{"compound": "FeNbO4", "space_group": "C2/m", "method": "r²SCAN+U", "density of states effective mass for electrons [m0]": 3.6, "conduction-band effective DOS at 300 K [cm⁻³]": 1.7e+20, "spacing of the two lowest conduction bands in the spin channel of the CBM [eV]": 0.06, "mh* [m0]": 5.4, "hole DOS effective mass [m0]": 7.7, "valence band effective density of states Nv at 300 K [cm⁻³]": 5.3e+20}
{"compound": "V12AuSi3", "space_group": "Pmmm", "method": "r2SCAN", "magnetization M [μB per atom]": 0.00}
{"compound": "NbS", "space_group": "Cm", "method": "r2SCAN", "reflectivity at 450 nm [%]": 48, "reflectivity at 550 nm [%]": 49, "reflectivity at 633 nm [%]": 51, "reflectivity at 650 nm [%]": 51}
{"compound": "HgZn3S4", "space_group": "Pmn2_1", "method": "r2SCAN", "atomic volume [Å3/atom]": 21.0}
{"compound": "Rb2MgBrCl3", "space_group": "Immm", "method": "r²SCAN+rVV10", "effective hole mass parallel to b [m0]": 0.96, "hole effective mass along the a axis [m0]": 1.2}
{"compound": "Ni3Si4 (11-20)", "space_group": "R-3m", "system": "9.0-Å-thick slab", "method": "r²SCAN+rVV10", "DOS within ~0.2 eV of EF [states/eV per atom]": 0.335}
{"compound": "Mn3AsCl2Br", "space_group": "Pm", "system": "-1.5% equibiaxial strain in (010)", "method": "PBEsol", "magnetization M [μB per atom]": 2.06}
{"compound": "C4H18Cl6Hg3N2O2S2", "space_group": "P-1", "system": "electrons", "method": "r²SCAN+SOC", "thermoelectric power (TEP) at 600 K with doping of 1e+18 per cubic centimetre [uV/K]": -621, "thermoelectric power (TEP) at 600 K with doping of 1e+19 per cubic centimetre [uV/K]": -423, "thermoelectric power (TEP) at 600 K with doping of 1e+20 per cubic centimetre [uV/K]": -229, "thermoelectric power (TEP) at 600 K with doping of 1e+21 per cubic centimetre [uV/K]": -54}
{"compound": "Sr3Hf2ZrAs6", "space_group": "C2/m", "method": "r2SCAN", "C46 [GPa]": 20.7}
{"compound": "non-crystalline Ta0.55Al0.18Nb0.16Hf0.11O2.265", "method": "r²SCAN+rVV10", "remark": "a learned potential made the glass", "Cahill-Watson-Pohl minimum thermal conductivity at T = 300 K [W m-1 K-1]": 0.79, "high-temperature amorphous limit of thermal conductivity (Cahill–Pohl) [W m-1 K-1]": 0.85, "longitudinal acoustic (LA) sound velocity vLA [km/s]": 4.11, "transverse sound velocity [km/s]": 2.29}
{"compound": "V4Mn3Co", "space_group": "Pmmm", "method": "r2SCAN", "average atomic basin volume of vanadium from Bader analysis [Å3]": 10.8, "average atomic basin volume of manganese from Bader analysis [Å3]": 14.4, "average atomic basin volume of cobalt from Bader analysis [Å3]": 14.5}
{"compound": "a-Hf2Sc2O7/GaN", "method": "r²SCAN with hybrid band edges", "remark": "a learned potential made the glass", "valence band offset (barrier for holes) [eV]": 1.03}
{"compound": "gamma-Si3N4", "space_group": "Fd-3m", "system": "uniaxially strained by +1.6% along [110]", "method": "LDA", "theoretical bandgap [eV]": 2.99, "measured": "unstrained Si3N4 (cubic spinel, Fd-3m): band gap 4.8 eV (powder, soft X-ray absorption and emission spectroscopy)"}
{"compound": "PdPt2P", "space_group": "Cmcm", "method": "r2SCAN", "interband contribution to ε2 at 3 eV": 14, "interband contribution to ε2 at 5 eV": 8.4}
{"compound": "Aea2 Si2CN4(100) on Fm-3m PbSe(110)", "method": "r²SCAN+rVV10", "work of separation [J/m2]": 0.59, "closest atomic contact across the interface [Å]": 2.29, "potential step due to the interface dipole [eV]": 1.14}
{"compound": "La4PtPd3", "space_group": "Pmm2", "method": "r²SCAN+D3(BJ)-ATM+SOC", "DOS within ~0.4 eV of EF [states/eV per atom]": 0.739}
{"compound": "Ca2PdO4", "space_group": "Pbam", "system": "300 K", "method": "r2SCAN", "phonon frequency at which cumulative κ_lat reaches 50% of the total [cm^-1]": 90, "phonon frequency at which cumulative κ_lat reaches 90% of the total [cm^-1]": 273}
{"compound": "omega-Nb", "space_group": "P6/mmm", "system": "+3% uniaxial strain along [1-100]", "method": "GFN1-xTB (tight binding)", "lowest q = 0 optical phonon frequency ν_opt (minus sign if imaginary) [cm^-1]": -117.2}
{"compound": "WGe2", "space_group": "Pnma", "method": "r2SCAN", "mean linear expansion coefficient α at 1000 K [ppm/K]": 7.8, "mean linear expansion coefficient α at 1300 K [ppm/K]": 7.9}
{"compound": "Ga3PAsSb", "space_group": "Pmn21", "system": "Sn substituting for Ga (next to 1 As, 2 P and 1 Sb), 1 in 12", "method": "HSE06", "theoretical largest Eg near the Fermi energy [eV]": 0.372, "theoretical gap between the highest occupied and lowest unoccupied levels [eV]": 0.000}
{"compound": "BaCo(AsO4)2", "space_group": "R-3", "method": "r²SCAN+U", "E above hull [meV atom⁻¹]": 89, "ρ [g/cm^3]": 5.03}
{"compound": "Ti5Co", "space_group": "P4/mmm", "method": "PBEsol", "formation energy per atom [eV atom⁻¹]": -0.13}
{"compound": "Ca2Pd6P3", "space_group": "P-62m", "method": "r2SCAN", "average atomic basin volume of calcium from Bader analysis [Å3]": 12.7, "average atomic basin volume of palladium from Bader analysis [Å3]": 18.5, "average atomic basin volume of phosphorus from Bader analysis [Å3]": 17.5}
{"compound": "Eu3Cu2Zn2P4", "space_group": "P-3m1", "method": "HSE06", "theoretical bandgap [eV]": 0.00}
{"compound": "Ti2Mo2S5Te3", "space_group": "P3m1", "method": "rVV10", "remark": "without LO-TO splitting", "highest optical phonon frequency at Γ [cm^-1]": 405}
{"compound": "CaGa2O4", "space_group": "Ama2", "system": "conduction electrons", "method": "r²SCAN+SOC", "(S²σ/τ)_max at T = 300 K [×10¹⁰ W/(m K² s)]": 2.5, "(S²σ/τ)_max at T = 600 K [×10¹⁰ W/(m K² s)]": 7.1, "(S²σ/τ)_max at T = 900 K [×10¹⁰ W/(m K² s)]": 13}
{"compound": "TmCoC", "space_group": "P4_2/mmc", "method": "r2SCAN", "Tm 5d partial density of states at the Fermi level per eV per Tm atom": 0.094, "Co 3d partial density of states at the Fermi level per eV per Co atom": 0.64, "C 2p partial density of states at the Fermi level per eV per C atom": 0.096}
{"compound": "Mg2Cu", "space_group": "Fddd", "method": "r2SCAN", "ρ [g/cm^3]": 3.50, "decomposition energy ΔEd (compound minus competing phases) [meV atom⁻¹]": -32, "E_coh [eV atom⁻¹]": 2.53, "electronic DOS g(EF) [per eV per atom]": 0.28}
{"compound": "CaC2S2O6F6", "space_group": "R-3", "method": "r²SCAN+rVV10", "vibrational contribution to the free energy at 50 K [meV atom⁻¹]": 95, "vibrational contribution to the free energy at 100 K [meV atom⁻¹]": 91, "vibrational contribution to the free energy at 200 K [meV atom⁻¹]": 78, "vibrational contribution to the free energy at 298 K [meV atom⁻¹]": 58, "vibrational contribution to the free energy at 600 K [meV atom⁻¹]": -32, "vibrational contribution to the free energy at 1000 K [meV atom⁻¹]": -202}
{"compound": "Ca5In", "space_group": "P4/mmm", "method": "r2SCAN", "bandwidth of hyperbolic dispersion [eV]": 0.00, "average imaginary part of the interband relative permittivity (800–2500 nm)": 30}
{"compound": "SiS0.5Se1.5", "space_group": "Ibam", "system": "random alloy", "method": "HSE06", "theoretical bandgap [eV]": 2.86}
{"compound": "La2Pd2O7", "space_group": "Fd-3m", "system": "at 600 K", "method": "r2SCAN", "phonon frequency at which cumulative κ_lat reaches 50% of the total [cm^-1]": 62, "phonon frequency at which cumulative κ_lat reaches 90% of the total [cm^-1]": 211}